DFT results

crystal  space group  system  method  remark  result  lab value
MgAg3ZnGa  P21/m  -  r2SCAN meta-GGA  -  unscreened plasma energy of the conduction electrons 6.06 eV; minimum unscreened ħω_p over polarizations 5.44 eV; lowest plasmon excitation energy 9.85 eV; plasmonic figure of merit −ε′/ε″ at 633 nm 1.5; opaque-surface solar absorptance α<sub>sol</sub> 19 %; luminous transmittance T<sub>lum</sub> for a 10 nm thin film 23 %  -
Nb<sub>2</sub>S<sub>9</sub>  P-1, triclinic  H<sub>i</sub> defect, growth conditions giving the lowest defect formation energy  r2SCAN+rVV10 with HSE06 band edges  -  midgap formation energy 0.34 eV  -
FeK<sub>2</sub>O<sub>7</sub>P<sub>2</sub>  P-42<sub>1</sub>m, tetragonal  -  r2SCAN+U  -  ratio of bulk modulus to shear modulus 2.04; speed of longitudinal sound waves 5.48 km s⁻¹; sound velocity v<sub>T</sub> (shear mode) 2.98 km s⁻¹; mean acoustic wave velocity 3.32 km s⁻¹; θ<sub>Debye</sub> 400 K; minimal lattice thermal conductivity (k<sub>min</sub>) 1.0 W/m·K  -
O<sub>3</sub>PbZr  Imma, orthorhombic  Y<sub>Zr</sub> defect, site fraction 1/6  HSE06 hybrid DFT  -  energy of substitution 2.9 eV  -
TiCr2B2  I4/mmm  -  r2SCAN meta-GGA  -  plasma energy 4.73 eV; rms Fermi velocity ⟨v_F²⟩^(1/2) 4.85 ×10⁵ m/s; figure of merit ρ<sub>0λ</sub> 11.1 ×10⁻¹⁶ Ω m²; smallest intraband plasma frequency 4.44 eV; largest intraband plasma frequency 4.87 eV; best-axis ρλ 10.3 ×10⁻¹⁶ Ω m²  -
F<sub>6</sub>TiV  R-3, rhombohedral  -  r2SCAN+U  -  E<sub>f</sub> -3.4 eV per atom  -
Ba<sub>5</sub>P<sub>4</sub>  Cmce, orthorhombic  p-type carriers  HSE06 + spin-orbit coupling  -  highest power factor normalised by the relaxation time at 300 K 6.8 ×10¹⁰ W/(m K² s); highest power factor normalised by the relaxation time at 600 K 15 ×10¹⁰ W/(m K² s); highest power factor normalised by the relaxation time at 900 K 21 ×10¹⁰ W/(m K² s)  -
F<sub>6</sub>PtSn  C2/m, monoclinic  -  r2SCAN+rVV10  -  highest phonon frequency ω<sub>max</sub> 699 1/cm; frequency of the highest longitudinal optical (LO) mode at the Γ point 699 1/cm; average phonon wavenumber 288 1/cm; Debye characteristic temperature from the first moment of the phonon spectrum 553 K; widest gap in the phonon density of states 95 1/cm; zero-point energy (ZPE) 53.6 meV per atom  -
BaHf<sub>4</sub>S<sub>8</sub>  R-3m, rhombohedral  -  r2SCAN+rVV10  -  PDOS(E<sub>F</sub>) of barium 5d orbitals per eV per atom of Ba 0.16; PDOS(E<sub>F</sub>) of hafnium 5d orbitals per eV per atom of Hf 0.73; PDOS(E<sub>F</sub>) of sulfur 3p orbitals per eV per atom of S 0.090  -
In<sub>4</sub>Rh<sub>2</sub>Ru  I4/mmm, tetragonal  99Ru Mössbauer effect  r2SCAN meta-GGA  -  δ<sub>IS</sub> (Ru, rel. to Ru metal) -0.72 mm/s; e²qQ for Ru -0.25 mm/s; V<sub>zz</sub> at the Ru nucleus -3.19 ×10²¹ V/m²; quadrupole asymmetry parameter for ruthenium 0.00  -
Br<sub>6</sub>KTiV  C2/c, monoclinic  -  r2SCAN+U+rVV10  -  saturation magnetic polarisation J<sub>s</sub> 0.17 T  -
O<sub>6</sub>Pb<sub>2</sub>SbY  C2/c, monoclinic  -  r2SCAN meta-GGA  -  ratio of bulk modulus to shear modulus 2.05; speed of longitudinal sound waves 4.85 km s⁻¹; sound velocity v<sub>T</sub> (shear mode) 2.64 km s⁻¹; mean acoustic wave velocity 2.94 km s⁻¹; θ<sub>Debye</sub> 359 K; minimal lattice thermal conductivity (k<sub>min</sub>) 0.95 W/m·K  -
Sr3CaFe4O12  P4/mmm  -  r2SCAN+U  -  V<sub>zz</sub> at the Ca nucleus -0.24 ×10²¹ V/m²; quadrupole asymmetry parameter for calcium 0.00; magnitude of e²qQ/h at the Ca site 0.232 MHz; Ca NQR frequency ν<sub>NQR</sub> (highest line) 0.050 MHz  -
As<sub>2</sub>B<sub>2</sub>C<sub>2</sub>La<sub>3</sub>  C2/m, monoclinic  -  MACE-MPA-0 (machine-learned potential)  without LO-TO splitting  highest Γ-point phonon frequency 1339 1/cm  -
Na<sub>3</sub>Nb<sub>2</sub>Te<sub>6</sub>V  P6<sub>3</sub>/mcm, hexagonal  -  r2SCAN+rVV10  -  volume 25 A^3/atom  -
Pd<sub>2</sub>Sb<sub>2</sub>Y  P4/nmm, tetragonal  -  r2SCAN meta-GGA  -  imaginary dielectric function ε<sub>2</sub> (interband only) at 0.5 eV 62; imaginary dielectric function ε<sub>2</sub> (interband only) at 0.75 eV 39; imaginary dielectric function ε<sub>2</sub> (interband only) at 1 eV 24; imaginary dielectric function ε<sub>2</sub> (interband only) at 1.25 eV 26; imaginary dielectric function ε<sub>2</sub> (interband only) at 1.5 eV 19; imaginary dielectric function ε<sub>2</sub> (interband only) at 2 eV 20  -
ClNbO<sub>8</sub>Pb<sub>2</sub>Se<sub>2</sub> (100) surface  P2<sub>1</sub>, monoclinic  O-terminated, with Se beneath  r2SCAN meta-GGA  -  perpendicular relaxation of the outermost oxygen atoms away from the slab's central plane -0.41 Å  -
PtSi(101)/PrBr<sub>3</sub>(10-10) stack  -  -  r2SCAN+rVV10  -  minimum atom–atom distance between film and substrate 2.59 Å; potential step due to the interface dipole 0.55 eV  -
In<sub>7</sub>Mg  Fm-3m, cubic  -  r2SCAN meta-GGA  -  E<sub>f</sub> 0.0 eV per atom  -
NiAs-type AlAs  P63/mmc  -  DFT (PBEsol)  -  volume 18 A^3/atom  AlAs (F-43m): volume 22.67 Å³/atom (diffraction)
BCsF<sub>2</sub>O<sub>3</sub>Zn<sub>2</sub>  R32, rhombohedral  -  r2SCAN meta-GGA  -  V<sub>zz</sub> at the Cs nucleus 12.9 ×10²¹ V/m²; quadrupole asymmetry parameter for cesium 0.00; magnitude of e²qQ/h at the Cs site 1.07 MHz; Cs NQR frequency ν<sub>NQR</sub> (highest line) 0.229 MHz; V<sub>zz</sub> at the Zn nucleus -2.33 ×10²¹ V/m²; quadrupole asymmetry parameter for zinc 0.00  -
CsLuS<sub>2</sub>  R-3m, rhombohedral  -  r2SCAN+rVV10  -  nearest-neighbour bond length d(Lu–S) 2.71 Å; nearest-neighbour bond length d(Cs–S) 3.44 Å  -
Al<sub>8</sub>Co<sub>2</sub>Sm  Pbam, orthorhombic  -  r2SCAN meta-GGA  -  average net Bader charge per Sm atom 1.28 e; average net Bader charge per Co atom -4.50 e; average net Bader charge per Al atom 0.97 e  -
Ti5NbC3  C2/m  -  r2SCAN+rVV10  -  magnetic moment 0.0 μ_B/atom  -